Simulation summary

compound  space group  system  method  remark  result  observed
SrTiH4  R-3m  -  WC  -  density of states within about 0.2 eV of the Fermi energy 0.355 states/eV per atom  -
tetragonal MgRhTi₂  P4mm  under 6 GPa  HSE06  -  density of states within about 0.2 eV of the Fermi energy 0.355 states/eV per atom; ⟨vF⟩ 4.333 10⁵ m/s  -
rhombohedral Ca₂CoPt₃  R3̄m  -  HSE06  not the ground state  density of states within about 0.2 eV of the Fermi energy 0.373 states/eV per atom; degree of spin polarisation around EF 7.73 %; maximum spin magnetic moment on a single atom 2.022 Bohr magnetons  -
tetragonal Co₅Mn₄  I4/mmm  -  HSE06  -  density of states within about 0.2 eV of the Fermi energy 0.252 states/eV per atom; degree of spin polarisation around EF -17.98 %; maximum spin magnetic moment on a single atom 3.904 Bohr magnetons  -
hexagonal AuBaSn (112̄0)  P6₃/mmc  film 9.4 angstroms in thickness  HSE06  -  density of states within about 0.2 eV of the Fermi energy 0.899 states/eV per atom  -
trigonal AsTe₂  P3̄m1  -  r2SCAN  -  density of states within about 0.2 eV of the Fermi energy 0.619 states/eV per atom; ⟨vF⟩ 9.881 10⁵ m/s; polarization-averaged intraband plasma energy 9.251 eV; basal-plane Drude plasma energy ħω_p 8.838 eV; ħω_p,c 10.03 eV; (ρλ)_avg over directions 7.311 10⁻¹⁶ Ω m²  -
Sc3RuGaAl2Ge2  Amm2  -  MN15-L  -  density of states within about 0.2 eV of the Fermi energy 0.235 states/eV per atom  -
tetragonal AsFePd  P4/nmm  using the FePdP cell parameters  r2SCAN  -  density of states within about 0.2 eV of the Fermi energy 0.500 states/eV per atom; degree of spin polarisation around EF -40.57 %; maximum spin magnetic moment on a single atom 1.500 Bohr magnetons  -
cubic F₆NbPb  Fm3̄m  -  MS2  doubtful: the average over energy may be far from the value at the Fermi level itself, and can even change the other way  density of states within about 0.2 eV of the Fermi energy 1.863 states/eV per atom  -
orthorhombic PdPtTa₂  Cmmm  (001) biaxial strain, ε = +1.5%  BLYP  -  density of states within about 0.2 eV of the Fermi energy 0.741 states/eV per atom; ⟨vF⟩ 4.917 10⁵ m/s; ⟨σ∥⟩ (tension positive) 5.712 GPa  -
tetragonal Ge₂HfPt  P4/nmm  using the HfCoGe₂ cell parameters  HSE06  -  density of states within about 0.2 eV of the Fermi energy 0.312 states/eV per atom  -
NbAuAl  P63/mmc  (11-20) surface, 8.8 Å film  r2SCAN  -  density of states within about 0.2 eV of the Fermi energy 0.668 states/eV per atom  -
hexagonal Fe₃PbSn₂  P6̄m2  -  PBEsol  -  density of states within about 0.2 eV of the Fermi energy 0.845 states/eV per atom; degree of spin polarisation around EF -16.96 %; G_Hill 53.16 GPa; modulus of elasticity (Hill average) 135.1 GPa; C11 184.4 GPa; C12 86.75 GPa  -
monoclinic Ni₂SiV  P2₁/m  under 10 GPa  r2SCAN  -  density of states within about 0.2 eV of the Fermi energy 0.600 states/eV per atom  -
rhombohedral CaCrF₆  R3̄  -  r2SCAN+SOC  doubtful  density of states within about 0.2 eV of the Fermi energy 0.926 states/eV per atom  -
hexagonal Hf₂OSi  P6₃/mmc  (0001) biaxial strain, ε = +0.5%  r2SCAN+SOC  -  density of states within about 0.2 eV of the Fermi energy 0.272 states/eV per atom; strain energy Es 0.550 meV atom⁻¹; ⟨σ∥⟩ (tension positive) 1.215 GPa  -
B2 AlCo  -  +2.4% shear deformation between [110] and [001]  HSE06  -  density of states within about 0.2 eV of the Fermi energy 0.199 states/eV per atom; ⟨vF⟩ 3.574 10⁵ m/s; strain energy Es 3.411 meV atom⁻¹; τ_shear 4.112 GPa  -
tetragonal Pd₂Si₄TiV  P4/mmm  -  PBEsol+SOC  -  density of states within about 0.2 eV of the Fermi energy 0.598 states/eV per atom  -
tetragonal As₂PdSrZn  I4̄m2  -  MS-B86bl  -  density of states within about 0.2 eV of the Fermi energy 0.446 states/eV per atom  -
hexagonal InMg₂Ru  P6₃/mmc  -  TM  -  density of states within about 0.2 eV of the Fermi energy 0.522 states/eV per atom  -
LaB2C2  P4/mbm  -  SCAN  -  density of states within about 0.2 eV of the Fermi energy 0.186 states/eV per atom  -
cubic Co₄MgY  F4̄3m  -  PBEsol+SOC  -  density of states within about 0.2 eV of the Fermi energy 1.278 states/eV per atom; maximum spin magnetic moment on a single atom 1.258 Bohr magnetons; maximum magnitude of the site-projected orbital moment 0.091 Bohr magnetons  ordered moment = 1 μB (for Co, spontaneous magnetization per Co atom)
monoclinic Ba₃Sn₄Zn₂  C2/m  +2% (001) biaxial strain, out-of-plane dimension fixed  HSE06  -  density of states within about 0.2 eV of the Fermi energy 0.171 states/eV per atom; strain energy Es 7.459 meV atom⁻¹; ⟨σ∥⟩ (tension positive) 1.754 GPa  -
AlB2-type B₂V  P6/mmm  (0001) biaxial strain, ε = -0.8%  LDA  -  density of states within about 0.2 eV of the Fermi energy 0.385 states/eV per atom; ⟨vF⟩ 5.141 10⁵ m/s; strain energy Es 2.372 meV atom⁻¹; ⟨σ∥⟩ (tension positive) -6.543 GPa  -